Calculations on ScHfSi (space group P63/mmc) with DFT (PBEsol) yield a theoretical E_g of 0.00 eV.

Calculations on NdCuO2 (space group R-3m) with hybrid DFT (HSE06) (remark: 4f levels left out) yield a theoretical E_g of 3.83 eV. Experimentally, it has an optical gap of 3.14 eV (powder).

With DFT (r2SCAN), we obtain for ThRhSi (space group I41md) a theoretical E_g of 0.00 eV.

With hybrid DFT (HSE06), we obtain for RbInO2 (space group R-3m) a theoretical E_g of 3.62 eV.